First-principles data

## ZnV$_{2}$O$_{6}$ [#2]
DFT (r2SCAN) results
elastic constant C$_{44}$: 55.6 GPa
elastic constant C$_{55}$: 54.5 GPa
elastic constant C$_{66}$: 40.7 GPa
elastic constant C$_{14}$: 4.6 GPa
elastic constant C$_{15}$: -4.8 GPa
elastic constant C$_{16}$: -15.8 GPa

## CaBi$_{2}$Ta$_{2}$O$_{9}$ [#36], Bi$_{Ca}$, at the defect's most favorable μ limit
r²SCAN with HSE06 band edges results
remark: further charges may be stable
energy of defect formation with the Fermi level at the gap centre: -0.46 eV

## Ba$_{3}$Lu$_{4}$O$_{9}$ [#155]
DFT (r2SCAN) results
ΔE$_{hull}$: 8 meV atom⁻¹
atomization energy per atom: 6.54 eV atom⁻¹
calculated density: 8.06 g/cm3

## ZrTaC$_{2}$ [#99], in the TiTaC$_{2}$ lattice
DFT (r2SCAN) results
electron-phonon resistivity at 300 K: 14.5 μΩ·cm

## NaLiCaI$_{4}$ [#62]
PBEsol ΔSCF, scaled to measurement results
estimated lowest 4f→5d absorption energy of Ce³⁺: 3.45 eV

## ScNiRhAl [#216]
DFT (r2SCAN) results
Al 3p electron count per atom (filled states): 2.4
normalized first moment of the occupied Al 3p projected density of states about E$_{F}$: -3.38 eV

## Ba$_{8}$Sb$_{5}$S [#82]
r²SCAN+rVV10 results
ρλ product along the least favorable axis: 63.1 ×10⁻¹⁶ Ω m²

## rock-salt ScBi [Fm-3m], (111) surface, ending in half a plane of Sc over Bi
r²SCAN+rVV10 results
vertical relaxation of surface scandium (negative towards the centre of the slab): -0.70 Å